Calculated properties

Calculations on a Sr substitutional on Ce in Hf$_{3}$CeO$_{8}$ (P1, No. 1) with the study of a defect (r2SCAN, against HSE06's band edges, with one trapped carrier's self-interaction removed) yield an E$_{f}$(defect) at E$_{F}$ = (E$_{V}$ + E$_{C}$)/2 for the most favorable chemical potentials of 1.77 eV.
With HSE06, we obtain for CoTi$_{3}$Hf$_{3}$SeS (P$\bar{6}$, No. 174) (-0.8% (0001) biaxial strain) a V/N of 16.1 Å³ per atom.
With r2SCAN+rVV10, we obtain for Ti$_{2}$SbSe$_{6}$ (C2/m, No. 12) a centre of gravity of the occupied Se 4p states with respect to the Fermi energy of -2.72 eV.
Calculations on CoCm$_{2}$(SO$_{4}$)$_{2}$(TeO$_{3}$)$_{2}$ (P$\bar{1}$, No. 2) with r2SCAN+U yield a Co 3d orbital occupancy per atom of 7.2, a VBM-referenced center of mass of the occupied Co 3d partial DOS of -2.29 eV, a Cm 6d orbital occupancy per atom of 1.1, a centre of the filled Cm 6d band with respect to the valence band maximum of -4.12 eV, a Cm 5f orbital occupancy per atom of 7.1 and a centre of the filled Cm 5f band with respect to the valence band maximum of -1.05 eV.
With r2SCAN+rVV10, we obtain for Rb$_{2}$SiTe$_{2}$S (P$\bar{1}$, No. 2) a distance to the convex hull of 10 meV/atom, an energy of cohesion of 3.40 eV/atom, a ρ$_{calc}$ of 3.62 g cm⁻³ and a spin-orbit-corrected formation energy per atom of -0.966 eV/atom.
With r²SCAN, we obtain for PdKP (P2$_{1}$/c, No. 14) an E$_{form}$ of -0.58 eV/atom.
With r2SCAN+rVV10, we obtain for an InSe/PbI$_{2}$ heterobilayer an E$_{b}$ of 9.50 meV/Å^2 and a separation between the two sheets of 3.64 angstrom.
Calculations on ZnMg$_{3}$O$_{4}$ (Cmmm, No. 65) with r²SCAN yield an electron DOS effective mass of 0.33 mₑ, an effective density of states at the conduction band edge at 300 K of 4.8e+18 cm⁻³, an energy distance from the lowest conduction band to the next of 3.59 eV, a m$_{h}$* of 3.4 mₑ, a m*$_{DOS}$,h of 18 mₑ and an effective density of states in the valence band at 300 K of 1.9e+21 cm⁻³.
With r²SCAN, we obtain for UMn$_{3}$Na$_{3}$Se$_{8}$ (R$\bar{3}$m, No. 166) a density of states at the Fermi level with spin-orbit coupling of 0.37 per eV per atom.
Calculations on SnY$_{4}$AsSe$_{2}$ (P2/m, No. 10) with r2SCAN+rVV10 yield a spectral reflectance R(λ) at 450 nm of 34 %, a spectral reflectance R(λ) at 550 nm of 32 %, a spectral reflectance R(λ) at 633 nm of 32 % and a spectral reflectance R(λ) at 650 nm of 33 %.
With r2SCAN+rVV10 and HSE06, we obtain for ZnMnGa4Se8 (P-4) a highest LO frequency of the IR-active modes of 277 cm⁻¹.
With r2SCAN+rVV10 with HSE06 band edges, we obtain for a cubic GaAs(111)B/InSe(0001) [P6$_{3}$/mmc] junction a valence band discontinuity ΔE$_{v}$ (positive if higher in GaAs) of 1.36 eV and a conduction band discontinuity ΔE$_{c}$ (positive if higher in GaAs) of 1.55 eV.
With EAM (force field), we obtain for Al$_{2}$CuNiCo (P3m1, No. 156) a wavenumber of the lowest-lying optical phonon at the Brillouin zone centre (negative if imaginary) of 113.3 cm⁻¹.
Calculations on the F–Si complex (F$_{i}$–Si$_{Ga}$) in IGZO (P2/m, No. 10) (chemically ordered alloy) with PBE0 (remark: Si_Ga–F_i(0) can rearrange into a lower defect; Si_Ga–F_i can rearrange into a lower defect) yield a (0/+) level relative to the valence band maximum of 0.94 eV.
With rVV10, we obtain for C$_{20}$H$_{16}$Br$_{4}$FeS$_{8}$Se$_{8}$ (P$\bar{1}$, No. 2) (under uniaxial strain of -1% in the [010] direction) a cell parameter a of 6.633 angstrom, a b-axis lattice constant of 8.041 angstrom, a length of lattice vector c of 33.34 angstrom, a ρ$_{calc}$ of 2.848 g cm⁻³, an average nearest-neighbor distance of 1.474 angstrom and a shortest center-to-vertex distance in the H coordination polyhedron of 1.091 angstrom.
With r²SCAN, we obtain for L12 AlCu$_{3}$ (Pm$\bar{3}$m, No. 221) a shear elastic modulus of 49 GPa and an E-modulus of 132 GPa. When AlCu3 (bcc, Im-3m) is measured, the Young's modulus is 81.4 GPa (polycrystal, 873 K).
Calculations on RbYbSiS4 (P212121) with r2SCAN+rVV10 yield a V$_{zz}$ at the Rb nucleus of 3.22 ×10²¹ V/m², a η$_{Q}$(Rb) of 0.39, an absolute value of the nuclear quadrupole coupling constant of rubidium of 10.4 MHz, a maximum rubidium nuclear quadrupole resonance (NQR) frequency of 5.33 MHz, a V$_{zz}$ at the Si nucleus of -0.95 ×10²¹ V/m² and a η$_{Q}$(Si) of 0.63.
Calculations on GaVO$_{3}$ (R$\bar{3}$, No. 148) with r²SCAN yield a net magnetization of 0.40 Bohr magnetons per atom.
With r2SCAN+rVV10, we obtain for YTl$_{3}$Se$_{3}$ (P2$_{1}$/m, No. 11) a shortest Y–Se bond length of 2.84 angstrom and a shortest Tl–Se bond length of 3.00 angstrom.
Calculations on PdPbCs$_{2}$F$_{6}$ (Fm$\bar{3}$m, No. 225) with r²SCAN yield an E$_{form}$ of -2.42 eV/atom.
Calculations on the lithium zirconate (010) surface (Cmmm, No. 65) (slab thickness = 19.0 Å) with HSE06 yield a theoretical bandgap of 5.23 eV. Experiment gives bulk Li2ZrO3 (C2/c) a smallest direct gap of 5.5 eV (powder, UV-vis diffuse reflectance).
Calculations on PdCoNb$_{4}$Ti$_{6}$ (I4/mmm, No. 139) (under biaxial strain of +1.5% in the (110) plane, other dimensions fixed) with GGA-PBEsol yield a mean density of states in a window of roughly ±0.4 eV centred on E$_{F}$ of 1.309 states/eV per atom, a total energy per atom referenced to zero strain of 6.923 meV/atom and a half-trace of the in-plane stress tensor (compression negative) of 4.468 GPa.
With r2SCAN+U+rVV10, we obtain for VTaO$_{5}$ (Pnma, No. 62) a theoretical smallest direct gap of 2.93 eV.
With HSE06, we obtain for a Cl interstitial in non-crystalline O$_{0.4545}$Si$_{0.3636}$N$_{0.1818}$ (⟨…⟩ over sites) (remark: this method failed its lab check in oxides; a learned potential made the glass; HSE06 spreads holes too much in silica) an effective correlation energy U for charge state 0 of 0.41 eV.